## Rb3Sc2NpS6 (space group C2/m)
r2SCAN+rVV10 results
magnetic moment per atom: 0.00 Bohr magnetons per atom

## CaLu2O4 (space group Fd-3m), conduction-band electrons
HSE06 + SOC results
thermopower at 900 K for a doping level of 1e+18 cm⁻³: -523 μV K⁻¹
thermopower at 900 K for a doping level of 1e+19 cm⁻³: -327 μV K⁻¹
thermopower at 900 K for a doping level of 1e+20 cm⁻³: -148 μV K⁻¹

## C16H11CdIN2O (space group P-1)
r2SCAN+rVV10 results
density of states effective mass for electrons: 4.1 m0
conduction band effective density of states Nc at 300 K: 2.1e+20 per cm³
energy separation between the two lowest conduction bands: 0.05 eV
valence-band hole effective mass: 5.9 m0
valence band DOS mass: 6.4 m0
NV (300 K): 4.1e+20 per cm³

## wurtzite GaP (space group P63mc), +3% biaxial strain in the (11-20) plane, other dimensions held
MS2 results
calculated band-gap energy: 1.63 eV
observed: GaP (P63mc): band gap 2.19 eV (nanostructure, film, 10 K, photoluminescence excitation)

## PtZnAl (space group Cmcm)
DFT-r2SCAN results
imaginary part of the interband dielectric function at 0.5 eV: 54
imaginary part of the interband dielectric function at 0.75 eV: 30
imaginary part of the interband dielectric function at 1 eV: 17
imaginary part of the interband dielectric function at 1.25 eV: 12
imaginary part of the interband dielectric function at 1.5 eV: 7.5
imaginary part of the interband dielectric function at 2 eV: 5.6

## Er2RhSi3 (space group Fddd), (001) face
r2SCAN+rVV10 results
vacuum work function: 2.46 eV

## TaAl5 (space group P6322), (10-11) face
r2SCAN+rVV10 results
vacuum work function: 4.28 eV

## TiCoZnAl (space group F-43m)
DFT-r2SCAN results
solar absorptance αs (opaque): 45 %
visible transmittance T_vis at a film thickness of 10 nm: 21 %
mean imaginary part of the interband dielectric function from 800 to 2500 nm: 34

## FePt2 (space group C2/m)
DFT-r2SCAN results
Fe spin moment magnitude (with SOC): 3.39 μB
Pt spin moment magnitude (with SOC): 0.36 μB
total ms (with SOC): 4.00 μB per formula unit

## MgCd3S3Se (space group P3m1), 2 GPa
DFT-r2SCAN results
remark: without LO-TO splitting
top zone-centre optical mode: 333 cm^-1

## InSnPS6 (space group R3)
MACE-MPA-0 (machine-learned potential) results
enthalpy of formation: -0.16 eV atom⁻¹

## RbCrP2Se2S5 (space group C2)
DFT-HSE06 results
calculated direct band gap: 2.81 eV